Calculated properties

Within DFT (r2SCAN), NbTc3 (P63/mmc) is found to have an atomic volume of 15.1 A^3/atom. cadmium metaniobate (CdNb2O6) (P-3) was studied in hybrid DFT (HSE06), where its atomic volume equals 12.8 A^3/atom. AlAg (P4/nmm) was studied in PET-OMAD-S (machine-learned potential), where its atomic volume equals 16.2 A^3/atom. Experiment gives AlAg (R-3m) a volume of 17.18 Å³/atom (diffraction). strontium yttrium niobate (Sr2YNbO6) (I4mm) was studied in DFT (r2SCAN), where its atomic volume equals 14.6 A^3/atom. Experimentally, Sr2YNbO6 (P21/c) has a volume of 14.05 Å³/atom (293 K, diffraction). Within DFT (r2SCAN), Li3Ir (P6/mmm) is found to have an atomic volume of 13.5 A^3/atom. Within DFT (r2SCAN), Eu2CH2 (P-3m1) is found to have an atomic volume of 15.9 A^3/atom. Li2Pt (P6/mmm) was studied in DFT (r2SCAN), where its atomic volume equals 13.3 A^3/atom. When it is measured, the volume is 13.46 Å³/atom (diffraction). tin(II) sulfide (SnS) (P213) was studied in DFT (r2SCAN), where its atomic volume equals 27.6 A^3/atom. Measurements on SnS (Pnma) find a volume of 24.31 Å³/atom (diffraction). Within DFT (r2SCAN), NbZrN2 (P-6m2) is found to have an atomic volume of 11.3 A^3/atom. inverse perovskite lithium barium hydride was studied in DFT (r2SCAN), where its atomic volume equals 12.8 A^3/atom. Within GFN1-xTB (tight binding), 2H-silicon carbide (initialized in the wurtzite phase) is found to have an atomic volume of 11.3 A^3/atom. Experimentally, SiC (P63mc) has a volume of 10.34 Å³/atom (diffraction). Rb2TlPb3F9 (P31m) was studied in DFT-PBEsol, where its atomic volume equals 19.3 A^3/atom. Within DFT-PBEsol, D022 tantalum trialuminide is found to have an atomic volume of 15.6 A^3/atom. In the lab, TaAl3 (I4/mmm) shows a volume of 15.75 Å³/atom (293 K, diffraction). MgMnO2 (P3m1) was studied in DFT (r2SCAN) (remark: not the ground state), where its atomic volume equals 12.6 A^3/atom. Within r2SCAN+rVV10, Tl2CaS2 (P-3m1) is found to have an atomic volume of 27.4 A^3/atom. Within DFT (r2SCAN), LiSr2NiN2 (Pmmm) is found to have an atomic volume of 17.4 A^3/atom. Within r2SCAN+U, Ga2MoO6 (P321) is found to have an atomic volume of 10.2 A^3/atom. Zn2P2S6 (C2/m) was studied in r2SCANh, where its atomic volume equals 20.8 A^3/atom. CsAu(CN)2 (R-3m) was studied in r2SCAN+rVV10, where its atomic volume equals 29.1 A^3/atom. CsNbF6 (P63mc) was studied in DFT-PBE, where its atomic volume equals 38.2 A^3/atom. As measured, CsNbF6 (R-3) has a volume of 18.22 Å³/atom (diffraction). Within r2SCAN+U, VMoF6 (Imma) is found to have an atomic volume of 19.1 A^3/atom. rock-salt strontium selenide (-1.6% axial strain in the [110] direction) was studied in r2SCAN+D3(BJ), where its atomic volume equals 30.1 A^3/atom. When unstrained SrSe (Fm-3m) is measured, the volume is 30.23 Å³/atom (diffraction). ScPb2BiO6 (P4/mmm) was studied in DFT-PBEsol, where its atomic volume equals 14.2 A^3/atom. Within r2SCAN+rVV10, sodium tetrachloropalladate(II) (Na2PdCl4) (P21/c) is found to have an atomic volume of 22.4 A^3/atom. Measurements on Na2PdCl4 (P4/ncc) find a volume of 24.56 Å³/atom (diffraction). alpha-MgH2 (P42/mnm) was studied in DFT-PBEsol, where its atomic volume equals 10.0 A^3/atom. When it is measured, the volume is 10.27 Å³/atom (diffraction). Within DFT (r2SCAN), ErYbMg2 (P4/mmm) is found to have an atomic volume of 27.4 A^3/atom. Within DFT (r2SCAN), TKPP (K4P2O7) (C2/c) is found to have an atomic volume of 17.0 A^3/atom. Within DFT (LDA), L12 scandium trialuminide (-3% (110) biaxial strain) is found to have an atomic volume of 15.7 A^3/atom. WMo6C7 (Cm) (+2% biaxial strain in the (100) plane) was studied in PET-OMat-S (machine-learned potential), where its atomic volume equals 10.7 A^3/atom. Within r2SCAN+rVV10, NaI (P63/mmc) is found to have an atomic volume of 32.7 A^3/atom. In the lab, NaI (Fm-3m) shows a volume of 33.90 Å³/atom (diffraction). Y2CoGe6 (Amm2) was studied in DFT (r2SCAN), where its atomic volume equals 19.1 A^3/atom. Within vdW-DF-cx, NbSe2Br2 (C2/m) is found to have an atomic volume of 25.2 A^3/atom. As measured, NbSe2Br2 (C2/m) has a volume of 25.58 Å³/atom (293 K, diffraction).